At the r2SCAN+U shifted to the HSE06 gap level, rhombohedral LiBi2MnO6 (R3, no. 146) shows a n(0) of 2.67, an ε_inf of 7.14, a real part of the complex refractive index at 589 nm of 2.84, a long-wavelength refractive-index anisotropy of 0.174, a birefringence at 589 nm of 0.503 and a photon energy hν at the 1 per micron onset of direct absorption of 1.38 eV.
At the r2SCAN+rVV10 shifted to the HSE06 gap level, triclinic CsTlSiSe3 (P-1, no. 2) shows a n(0) of 2.34, an ε_inf of 5.49, a real part of the complex refractive index at 589 nm of 2.52, a long-wavelength refractive-index anisotropy of 0.202, a birefringence at 589 nm of 0.249 and an Abbe number of 9.1.
According to r2SCAN shifted to the HSE06 gap, monoclinic BaCu2SnS4 (C2, no. 5) has a n(0) of 2.45, an ε_inf of 6.03, a real part of the complex refractive index at 589 nm of 2.77, a long-wavelength refractive-index anisotropy of 0.340, a birefringence at 589 nm of 0.616 and a photon energy hν at the 1 per micron onset of direct absorption of 2.19 eV. Measurements on BaCu2SnS4 (trigonal P31) find an electronic permittivity of 4.8 (film, spectroscopic ellipsometry).
At the r2SCAN shifted to the HSE06 gap level, monoclinic ZnNpF6·3H2O (C2/c, no. 15) shows a n(0) of 1.54, an ε_inf of 2.36, a real part of the complex refractive index at 589 nm of 1.55, a long-wavelength refractive-index anisotropy of 0.038, a birefringence at 589 nm of 0.040 and an Abbe number of 67.